First-principles data

We ran vdW-DF2 on zinc-blende CdSe in F-43m, no. 216 and found that its bulk modulus B$_{0}$ is 38 GPa. Measurements on CdSe (wurtzite, P63mc) find a bulk modulus of 53 GPa.

When TiWO$_{5}$ in P4/n, no. 85 is calculated with r²SCAN, the bulk modulus B$_{0}$ is 33 GPa.

We ran r²SCAN on ZrCuGa in P6$_{3}$/mmc, no. 194 and found that its bulk modulus B$_{0}$ is 132 GPa.

When Ca$_{2}$Ti$_{3}$O$_{8}$ in C2/m, no. 12 is calculated with r2SCAN+U, the bulk modulus B$_{0}$ is 140 GPa.

We ran r²SCAN on CaNiIn$_{4}$ in Cmcm, no. 63 and found that its bulk modulus B$_{0}$ is 62 GPa.

We ran r²SCAN on YScMgCo in P4mm, no. 99 and found that its bulk modulus B$_{0}$ is 58 GPa.

We ran r²SCAN on BaSr2In4 in Immm and found that its bulk modulus B$_{0}$ is 29 GPa.

We ran r²SCAN on ScTiIrZn in F-43m, no. 216 and found that its bulk modulus B$_{0}$ is 148 GPa.